Within r2SCAN, tetragonal Na3PS4 in P-421c is found to have a D_calc of 2.22 g cm⁻³, a decomposition energy ΔEd (compound minus competing phases) of -46 meV/atom and a cohesive energy Ec of 3.36 eV per atom. When Na3PS4 (cubic, I-43m) is measured, the density is 2.2 g/cm³ (approximate value).

ZrCuSi in P63/mmc was studied in PBEsol, where its net magnetization equals 0.00 Bohr magnetons per atom.

KBaNbO4 in No. 107 was studied in r2SCAN, where its formation energy equals -2.88 eV per atom.

Within r2SCAN, NaMgBO3 in C2/c is found to have a theoretical Eg of 4.60 eV.

Na3AgO2 in No. 72 was studied in r2SCAN, where its atomic volume equals 14.4 Å^3/atom. In the lab, it shows a volume of 14.74 Å³/atom (diffraction).

Within r2SCAN, Ca2Pt3Si in R-3m is found to have a D_calc of 10.72 g cm⁻³, a cohesive energy Ec of 5.38 eV per atom and a density of states at the Fermi energy of 0.44 per eV per atom.

Within r2SCAN+rVV10, SrB4O7 in No. 31 is found to have a formation energy of -2.88 eV per atom. Measurements on it find a formation enthalpy of -3332.6 kJ/mol (orthorhombic, 298 K).

ordered ZnS0.8Te0.2 in No. 119 was studied in HSE06, where its theoretical minimum vertical band gap equals 2.305 eV.